Compound & Space group & System & Theory & Remark & Result & lab value \\
\hline
brannerite-type ZnV2O6 & C2/m & Cl on O's site, site 4i at 0.35 0 0.89 & HSE06 hybrid DFT & - & ZPL position for hole capture by a center of charge 0 2.11 eV; Franck-Condon shift dFC for capture of a hole by a center of charge 0 0.84 eV; mean phonon energy ħω for hole capture at q = 0 87 meV; lower-bound Huang-Rhys factor for capture of a hole by the defect with charge 0 9.7; classical barrier for nonradiative hole capture in charge state 0 0.47 eV; emission peak energy for radiative hole capture in charge state 0 1.27 eV & - \\
FePt & C2/m & - & r2SCAN meta-GGA & - & saturation magnetization 1.46 T; spin polarization at the Fermi level -59 % & FePt (L1_0, P4/mmm): saturation magnetisation = 1.433 T (approximate) \\
Pt₉Ag₁₇Ge & R3m & (0001)-oriented surface & r2SCAN meta-GGA & - & surface formation energy 0.99 J m-2 & - \\
LaCoIrO6 & P312 & at 600 K & r²SCAN+U & - & median free path of the heat carriers 7.9 nm; median velocity of the phonons responsible for heat conduction 2.6 km s⁻¹; median relaxation time of heat-carrying phonons 3.4 ps & - \\
Nb₂VO₄ & P1 & - & r²SCAN+U & - & incompressibility 150 GPa & - \\
WO(P₂O₇) & Pnma & holes in the valence band & r²SCAN + spin-orbit coupling & The holes are so heavy that they may hop rather than move in bands, which the calculation assumes & Seebeck coefficient at 600 K and a carrier concentration of 1e+18 cm⁻³ 764 μV/K; Seebeck coefficient at 600 K and a carrier concentration of 1e+19 cm⁻³ 565 μV/K; Seebeck coefficient at 600 K and a carrier concentration of 1e+20 cm⁻³ 367 μV/K; Seebeck coefficient at 600 K and a carrier concentration of 1e+21 cm⁻³ 170 μV/K & - \\
Mg₅RhAg & P4/mmm & - & r2SCAN meta-GGA & - & Rh-4d N(EF) per eV per Rh atom 0.36; Ag-4d N(EF) per eV per Ag atom 0.022 & - \\
Ca₂SF₂ & P3̄m1 & [0001], [11̄00] shear strain component = +4.5% & DFT (PBEsol) & - & low-frequency dielectric constant 9.5 & - \\
KLiSnAs₂ & C2/m & - & r²SCAN+rVV10 & - & ΔHf -0.53 eV atom⁻¹ & - \\
Eu(CO₃)F & C2 & - & r2SCAN meta-GGA & - & energy above the hull (EAH) 0.0 meV/atom; cohesive energy 5.80 eV atom⁻¹; ρ 5.54 g/cm3 & - \\
HfCrGe & Pnma & - & r2SCAN meta-GGA & - & density of states at the Fermi level 0.55 per eV per atom & - \\
CsCl-type LaAg & Pm3̄m & - & r²SCANh & - & isotropic shear modulus 21.5 GPa; E (polycrystalline average) 57.1 GPa; Poisson coefficient ν in the isotropic approximation 0.329; stiffness matrix element C11 81.2 GPa; stiffness matrix element C12 43.0 GPa; stiffness matrix element C13 43.0 GPa & C11 = 60.3 GPa (270 K, elastic constant measurement), C12 = 43.2 GPa (270 K, elastic constant measurement) \\
TiGeO₃ & R3̄ & - & r²SCAN+U+rVV10 & - & Ti–O nearest-neighbor distance 1.92 Å; Ge–O nearest-neighbor distance 1.95 Å & - \\
ZnIn₂GeN₄ & Pmn2₁ & - & r2SCAN meta-GGA & - & calculated band-gap energy 0.91 eV & - \\
Ca₂MgS₃ & P3̄m1 & - & r²SCAN shifted to the HSE06 gap & - & RI (long-wavelength limit) 2.16; optical dielectric constant 4.67; index of refraction n for 589 nm light 2.24; static electronic birefringence 0.003; Δn(589 nm) 0.004; Abbe number Vd 22 & - \\
UAm3O7 & Cmcm & - & r²SCAN+U & - & saturation magnetization 1.33 T & - \\